Calculated properties

BaLa2In2S7 [Pbam], holes / HSE06 with spin–orbit coupling / highest power factor over relaxation time (300 K) 17 ×10¹⁰ W/(m K² s) / highest power factor over relaxation time (900 K) 28 ×10¹⁰ W/(m K² s)
CrCoKSe3 [P2_1/m, monoclinic] / r2SCAN meta-GGA / volume 24.1 Å³ per atom
GaYSe3 [R3m, rhombohedral] / rev-vdW-DF2 / density 4.991 g/cm³ / mean distance to the nearest neighbour 2.554 Å / lattice constant a 4.015 Å / lattice constant c 28.29 Å / mean distance from the Ga site to its 4 nearest neighbours 2.488 Å
amorphous Ti42Al29Hf29 oxide / r²SCAN+rVV10 (remark: a learned potential made the glass; this method failed its lab check; its conductivities tend to be low) / Allen-Feldman thermal conductivity at 300 K 0.996 W/(m K) / thermal diffusivity at 300 K 0.390 mm²/s
SnZnAg2S4 [I-4, tetragonal] / r2SCAN meta-GGA / Frohlich binding (hole) 24 meV / Frohlich binding (electron) 12 meV
Rh2Y6Ge [Immm, orthorhombic] / r2SCAN meta-GGA / formation energy -0.65 eV per atom
MnS2 [R-3m, rhombohedral], under biaxial strain of +3.6% in the (0001) plane, other dimensions fixed / rVV10 (remark: without LO-TO splitting) / highest zone-center phonon 319 cm⁻¹; vs measured: unstrained MnS2 (pyrite, Pa-3): highest zone-centre phonon 480 cm⁻¹ (powder, Raman scattering in diamond anvil cell)
C12H10O2PbS2 [P21/c] / r²SCAN+rVV10 / computed least direct gap with spin-orbit coupling 1.34 eV
InHf6N (10-11) surface [R-3, rhombohedral], top layer In, then Hf / r2SCAN meta-GGA / work function 4.21 eV
Ga4PtNi3La2 [P-4m2, tetragonal] / r2SCAN meta-GGA / field gradient Vzz (La) 2.73 ×10²¹ V/m² / field gradient's asymmetry (La) 0.36 / quadrupole coupling size (La) 13.6 MHz / highest NQR line (La) 2.88 MHz
InCdAuCa [Cmc2_1, orthorhombic] / r2SCAN meta-GGA / field gradient Vzz (Ca) 2.48 ×10²¹ V/m² / field gradient's asymmetry (Ca) 0.50 / quadrupole coupling size (Ca) 2.45 MHz / highest NQR line (Ca) 0.510 MHz / field gradient Vzz (Cd) -4.17 ×10²¹ V/m² / field gradient's asymmetry (Cd) 0.35
ordered Cs0.5Li0.5NpTe2 [Cmcm, orthorhombic] / r²SCAN+rVV10 / electrons per atom (filled shells, Cs 5p) 6.0 / band centre from the valence band top (filled shells, Cs 5p) -8.51 eV / electrons per atom (filled shells, Np 6d) 2.0 / electrons per atom (filled shells, Np 5f) 4.2 / band centre from the valence band top (filled shells, Np 5f) -0.70 eV / electrons per atom (filled shells, Te 5s) 1.7
CdNaCl3 [R-3, rhombohedral] / HSE06 hybrid DFT / computed band gap 5.25 eV
CaRbCsClI3 [Imm2, orthorhombic] / r2SCAN meta-GGA (remark: doubtful: the cell and its end members may not have kept one structure) / energy of mixing from Cs2CaClI3 and Rb2CaClI3 in the Immm structure 0.679 meV/atom
ZnCa2O3 [Immm, orthorhombic] / r2SCAN meta-GGA / mean Bader basin volume (Ca) 11.1 Å³ / mean Bader basin volume (Zn) 10.2 Å³ / mean Bader basin volume (O) 14.0 Å³
Ga5Co [I4/mcm, tetragonal] / r2SCAN meta-GGA / plasma frequency 2.71 eV / rms Fermi velocity 3.91 ×10⁵ m/s / resistivity times mean free path 28.4 ×10⁻¹⁶ Ω m² / lowest plasma frequency 2.71 eV / highest plasma frequency 2.71 eV / resistivity times mean free path along best axis 27.8 ×10⁻¹⁶ Ω m²